Table 7. Electron affinity of some elements
Element	EA (eV)
Li	0.62
Sc	0.18
Ru	1.05
Si	1.39